Calculated properties

Calculations on CaCo<sub>3</sub>SiGe<sub>3</sub>O<sub>12</sub> (R-3, #148) with DFT-r2SCAN (remark: doubtful) yield an orientationally averaged effective hole mass (harmonic average) of 6.908 m_e.

Calculations on SiGe<sub>5</sub>N<sub>8</sub> (Pm, #6) (+1.8% shear deformation between [001] and [010]) with mBJ (remark: doubtful) yield an orientationally averaged effective hole mass (harmonic average) of 4.445 m_e.

With DFT-PBEsol, we obtain for BiSb<sub>3</sub>Nb<sub>4</sub>O<sub>16</sub> (P1, #1) (remark: doubtful: the cell isn't fully relaxed) an orientationally averaged effective hole mass (harmonic average) of 1.450 m_e, a shear modulus (VRH average) of 35.04 GPa, a Young's modulus (Voigt–Reuss–Hill average) of 90.55 GPa, a highest Gamma-point phonon wavenumber of the calculated cell of 871.1 cm-1, a ΔE<sub>mix</sub> vs. P-1 BiNbO<sub>4</sub> and P-1 SbNbO<sub>4</sub> of -0.839 meV per atom and a Poisson's ratio from the Hill-averaged bulk and shear moduli of 0.292.

With DFT-PBEsol, we obtain for Sr<sub>2</sub>Sc<sub>2</sub>O<sub>5</sub> (P4/mmm, #123) (at the lattice parameters of Sr<sub>2</sub>Lu<sub>2</sub>O<sub>5</sub>) (remark: doubtful) an orientationally averaged effective hole mass (harmonic average) of 1.207 m_e.

Calculations on Ag2ClI (I-42d) with optPBE-vdW yield an orientationally averaged effective hole mass (harmonic average) of 0.620 m_e.

Calculations on GaAl<sub>4</sub>As<sub>2</sub>Sb<sub>3</sub> (I-4m2, #119) (-1.5% (001) biaxial strain) with DFT-PBEsol yield an orientationally averaged effective hole mass (harmonic average) of 0.165 m_e, a strain-induced change in total energy of 3.469 meV per atom and an average in-plane normal stress (+ tensile, − compressive) of -1.396 GPa.

Calculations on Ba<sub>3</sub>Sr<sub>2</sub>PbO<sub>6</sub> (C2, #5) with DFT-r2SCAN (remark: doubtful) yield an orientationally averaged effective hole mass (harmonic average) of 1.128 m_e.

Calculations on Cs<sub>2</sub>NaIrO<sub>6</sub> (Fm-3m, #225) with DFT-r2SCAN (remark: doubtful) yield an orientationally averaged effective hole mass (harmonic average) of 4.870 m_e.

With DFT-PBEsol, we obtain for KGaGeS<sub>4</sub> (I-4, #82) (remark: doubtful) an orientationally averaged effective hole mass (harmonic average) of 1.913 m_e.

With WC, we obtain for Al₈As₄GaInP₆ (Pm) (ε_biax = +1.5% in the (001) plane, all other strains zero) an orientationally averaged effective hole mass (harmonic average) of 0.283 m_e.

Calculations on C<sub>10</sub>H<sub>22</sub>Cl<sub>4</sub>Se<sub>2</sub>Sn (C2/c, #15) with r²SCAN+rVV10 (remark: doubtful) yield an orientationally averaged effective hole mass (harmonic average) of 8.559 m_e.

As measured, TlGaTe2 (I4/mcm) has a hole mass of 0.73 m_e (Hall effect analysis). With DFT-r2SCAN, we obtain for thallium gallium telluride (Ama2, #40) (remark: doubtful) an orientationally averaged effective hole mass (harmonic average) of 0.733 m_e.

Calculations on CaZnO<sub>2</sub> (P-4m2, #115) with DFT-PBEsol yield an orientationally averaged effective hole mass (harmonic average) of 3.174 m_e.

With BLYP, we obtain for Ba2La2S5 (Ima2) an orientationally averaged effective hole mass (harmonic average) of 0.716 m_e.

Calculations on HfSn<sub>2</sub>SSe<sub>5</sub> (P3m1, #156) with rVV10 yield an orientationally averaged effective hole mass (harmonic average) of 0.655 m_e.

With DFT-PBEsol, we obtain for tetragonal scheelite BiVO4 (I41/a) (+1.6% biaxial strain in the (001) plane, other dimensions held) an orientationally averaged effective hole mass (harmonic average) of 1.172 m_e, a strain-induced change in total energy of 6.378 meV per atom and an average in-plane normal stress (+ tensile, − compressive) of 4.877 GPa.

Calculations on TiGeO<sub>4</sub> (I-4m2, #119) (+2.4% (001) biaxial strain) with DFT-r2SCAN yield an orientationally averaged effective hole mass (harmonic average) of 1.774 m_e.

With GLLB-SC, we obtain for MgHgTe2 (P3m1) an orientationally averaged effective hole mass (harmonic average) of 0.181 m_e.

With DFT-r2SCAN, we obtain for Ga2TeSe2 (P1) (+1.2% biaxial strain in the (001) plane) an orientationally averaged effective hole mass (harmonic average) of 0.379 m_e, a strain-induced change in total energy of 1.546 meV per atom and an average in-plane normal stress (+ tensile, − compressive) of 0.829 GPa.

Calculations on Ag₂ZnTiS₄ (I4̄, #82) with r²SCAN+SOC yield an orientationally averaged effective hole mass (harmonic average) of 1.072 m_e.

Calculations on GaAlPSb (R3m, #160) with DFT-PBEsol yield an orientationally averaged effective hole mass (harmonic average) of 0.147 m_e, a shear modulus (VRH average) of 37.58 GPa, a Young's modulus (Voigt–Reuss–Hill average) of 94.83 GPa, an elastic modulus C<sub>11</sub> of 123.9 GPa and an elastic modulus C<sub>12</sub> of 40.91 GPa.

With rVV10, we obtain for NiO2F2 (P-1) (remark: doubtful) an orientationally averaged effective hole mass (harmonic average) of 4.250 m_e.

With GLLB-SC, we obtain for BaSbH (R3m, #160) an orientationally averaged effective hole mass (harmonic average) of 0.290 m_e.

Calculations on C<sub>2</sub>N<sub>2</sub>Te<sub>3</sub> (Pnma, #62) with mTASK (remark: doubtful) yield an orientationally averaged effective hole mass (harmonic average) of 0.984 m_e.